Simulation summary

r²SCAN predicts that BiInNi2Hf2 in I-42d has a vibrational entropy (50 K) of 21.6 J/(mol K), a vibrational entropy (100 K) of 73.8 J/(mol K), a vibrational entropy (200 K) of 157.2 J/(mol K), a vibrational entropy (298 K) of 213.0 J/(mol K), a vibrational entropy (600 K) of 314.4 J/(mol K) and a vibrational entropy (1000 K) of 390.6 J/(mol K).
r²SCAN gives BaHgSn in P63/mmc an energy above hull of 0.0 meV/atom, a cohesive energy of 2.62 eV/atom, a states at Fermi level of 0.09 per eV per atom, an unenhanced Sommerfeld coefficient of 0.60 mJ/(mol K²), a density of 7.39 g/cm³ and a formation energy with spin-orbit coupling of -0.734 eV/atom.
r²SCAN predicts that ZnAg2Sc8 in C2/m has an energy above hull of 26 meV/atom, a cohesive energy of 3.75 eV/atom, a states at Fermi level of 0.41 per eV per atom, an unenhanced Sommerfeld coefficient of 10.8 mJ/(mol K²) and a density of 4.39 g/cm³.
r2SCAN, harmonic predicts that Ti3N5 in P4/nmm has a ratio of the lowest phonon gap's upper edge to its lower (1 if there is no gap) by r2SCAN of 3.05, a zero-point energy by r2SCAN of 80.6 meV per atom and a vibrational entropy at 298 K by r2SCAN of 128.8 J/(mol K).
PBEsol+DMFT gives SnAlV6 in Pm-3 an electronic heat capacity coefficient γ of 63.496 mJ/(mol K²).
r2SCAN+rVV10 gives BiIn in P4/nmm a volume at 300 K of 30.85 Å³/atom, a density at 300 K of 8.72 g/cm³, a static bulk modulus of 33 GPa, a bulk modulus at 0 K of 33 GPa, a bulk modulus at 300 K of 31 GPa and a heat capacity at constant pressure at 300 K of 50.2 J/(mol K). Experiment gives it a volume of 29.88 Å³/atom (diffraction).
r²SCAN gives IrNb6Sb in Pm-3 an energy above hull of 93 meV/atom, a cohesive energy of 6.37 eV/atom, a states at Fermi level of 1.11 per eV per atom, an unenhanced Sommerfeld coefficient of 20.96 mJ/(mol K²), a density of 10.2 g/cm³ and a formation energy with spin-orbit coupling of -0.341 eV/atom.
PBEsol+DMFT gives V3N2 (0001) in R-3c (slab thickness = 4.7 Å) an electronic heat capacity coefficient γ of 20.200 mJ/(mol K²).
PBEsol+DMFT predicts that Mo3N in P-6m2 has an electronic heat capacity coefficient γ of 13.640 mJ/(mol K²).
PBEsol+DMFT predicts that Nb4N5 in I4/m (uniaxial [100] strain of -0.75%) has an electronic heat capacity coefficient γ of 4.320 mJ/(mol K²).
PBEsol+DMFT predicts that Fe2V3 in P4/mmm has an electronic heat capacity coefficient γ of 29.390 mJ/(mol K²).
r²SCAN predicts that Ni2SrSi in P63/mmc has an energy above hull of 13 meV/atom, a cohesive energy of 4.44 eV/atom, a states at Fermi level of 0.54 per eV per atom, an unenhanced Sommerfeld coefficient of 5.04 mJ/(mol K²) and a density of 5.29 g/cm³.
r²SCAN gives Hf8Si in I4/mmm an energy above hull of 174 meV/atom, a cohesive energy of 6.26 eV/atom, a states at Fermi level of 0.92 per eV per atom, an unenhanced Sommerfeld coefficient of 19.62 mJ/(mol K²), a density of 12.85 g/cm³ and a formation energy with spin-orbit coupling of -0.089 eV/atom.
r2SCAN+rVV10, harmonic, at constant volume predicts that Be2BaN2 in I4/mcm has a harmonic heat capacity at 298 K by r2SCAN of 79.5 J/(mol K).
r2SCAN+rVV10, harmonic, at constant volume gives C15 Pt2Sr a harmonic heat capacity at 298 K by r2SCAN of 72.6 J/(mol K).
PBEsol+DMFT predicts that PdSmGe in Cmcm (constrained to the SmAuGe lattice) has an electronic heat capacity coefficient γ of 7.545 mJ/(mol K²).
PBEsol+DMFT predicts that Zr2VB4 in Immm has an electronic heat capacity coefficient γ of 6.664 mJ/(mol K²).
PBEsol+DMFT predicts that Co3Si in Pm-3m (+1.5% biaxial strain in the (111) plane) has an electronic heat capacity coefficient γ of 32.184 mJ/(mol K²).
a learned potential, harmonic, at constant volume, without any electrons' part, on a structure that the potential relaxed and DFT didn't gives MgWO4 in P-1 a harmonic heat capacity at 298 K by a learned potential of 107.4 J/(mol K). As measured, MgWO4 (P2/c) has a heat capacity of 109.89 J/(mol K) (298 K).
r2SCAN+U predicts that BaYCuFeO5 in P4mm has a vibrational entropy (50 K) of 13.5 J/(mol K), a vibrational entropy (100 K) of 53.1 J/(mol K), a vibrational entropy (200 K) of 135.9 J/(mol K), a vibrational entropy (298 K) of 204.3 J/(mol K), a vibrational entropy (600 K) of 344.7 J/(mol K) and a vibrational entropy (1000 K) of 455.4 J/(mol K).
r²SCAN gives Zn2PtLaGe in Imm2 an energy above hull of 84 meV/atom, a cohesive energy of 4.00 eV/atom, a states at Fermi level of 0.46 per eV per atom, an unenhanced Sommerfeld coefficient of 5.50 mJ/(mol K²), a density of 9.25 g/cm³ and a formation energy with spin-orbit coupling of -0.702 eV/atom.
r2SCAN+rVV10 gives CdRbCl3 in Pnma an isochoric heat capacity (50 K) of 53.0 J/(mol K), an isochoric heat capacity (100 K) of 92.5 J/(mol K), an isochoric heat capacity (200 K) of 114.5 J/(mol K), an isochoric heat capacity (298 K) of 120.0 J/(mol K), an isochoric heat capacity (600 K) of 123.5 J/(mol K) and an isochoric heat capacity (1000 K) of 124.5 J/(mol K).
r²SCAN gives delafossite ScCuO2 in R-3m an isochoric heat capacity (50 K) of 16.0 J/(mol K), an isochoric heat capacity (100 K) of 34.4 J/(mol K), an isochoric heat capacity (200 K) of 62.8 J/(mol K), an isochoric heat capacity (298 K) of 78.0 J/(mol K), an isochoric heat capacity (600 K) of 93.2 J/(mol K) and an isochoric heat capacity (1000 K) of 97.2 J/(mol K).
r²SCAN gives Os2La2Ge2C in C2/m an energy above hull of 0.0 meV/atom, a cohesive energy of 6.29 eV/atom, a states at Fermi level of 0.49 per eV per atom, an unenhanced Sommerfeld coefficient of 7.98 mJ/(mol K²), a density of 9.78 g/cm³ and a formation energy with spin-orbit coupling of -0.648 eV/atom.